First-principles data

C$_4$H$_7$InO$_5$ (space group Cmcm), n-type conduction by r²SCAN + SOC → max. power factor/τ (T = 300 K) 3.6 ×10¹⁰ W/(m K² s), max. power factor/τ (T = 600 K) 8.7 ×10¹⁰ W/(m K² s), max. power factor/τ (T = 900 K) 13 ×10¹⁰ W/(m K² s)
Li3CuS8 (space group Pc) by DFT (r2SCAN) → second-highest principal plasma energy divided by the highest 0.95, fraction of incident solar radiation absorbed by a flat surface 72 %, visible light transmittance of a film 10 nm thick 78 %, −ε$_1$/ε$_2$ at 633 nm 0.00, optical reflectivity at a wavelength of 633 nm 13 %, absolute reflectance anisotropy between polarizations at 633 nm 2 points
AgAs2Br (space group P3m1) by r²SCAN+rVV10 → DOS effective mass m$_d$* of the conduction band 0.92 m0, effective density of states for electrons at T = 300 K 2.2e+19 per cm³, CB1–CB2 separation 1.69 eV, m$_h$ 0.53 m0, hole density-of-states effective mass 2.0 m0, effective density of states for holes at T = 300 K 7.1e+19 per cm³
LaFeCoGe2 (space group I-4m2) by DFT (r2SCAN) → density 7.40 g/cm³
YAu2Zn (space group Pnma) by DFT (r2SCAN) → CIE 1976 lightness 80, a* (CIELAB colour) 0.00, yellowness (b*) 4, C* 4
V$_2$BiYO$_8$ (space group I-4m2), (100) facet, thickness t = 10.8 Å by HSE12+SOC → calculated direct band gap 4.394 eV; vs experimental value: bulk Bi0.5Y0.5VO4 (alloy, I41/amd): band gap = 2.7 eV (diffuse reflectance onset)
RbOsF6 (space group R-3m) by DFT (r2SCAN) → C44 4.34 GPa, maximum local spin moment 2.285 μB, polycrystalline Poisson's ratio ν (Hill average) 0.316, v$_L$ (polycrystal) 2.595 km/s, polycrystalline shear wave velocity 1.347 km/s, Debye temperature from elastic wave velocities 177.1 K
CdBr$_2$, 2D sheet, double layer, interlayer rotation 180°, Br–Br eclipsed across the interface by GLLB-SC → calculated electronic band gap 5.3 eV
SnCrS$_2$ (space group C2/m) by DFT (r2SCAN) → g(E$_F$) 0.19 per eV per atom
PbIrGd$_2$ (space group P4/mmm) by DFT (r2SCAN) → absorption cross section per unit volume of a small sphere in water from 400 to 700 nm 15 μm²/μm³, absorption cross section per unit volume of a small sphere in water from 700 to 1350 nm 5.1 μm²/μm³
TiW$_4$Ta (space group Cmm2) by DFT (PBEsol) → calculated electronic band gap 0.0 eV
Na2Ba3HgPo2Te2 (space group R-3m) by G0W0 with spin-orbit coupling → calculated electronic band gap 1.9 eV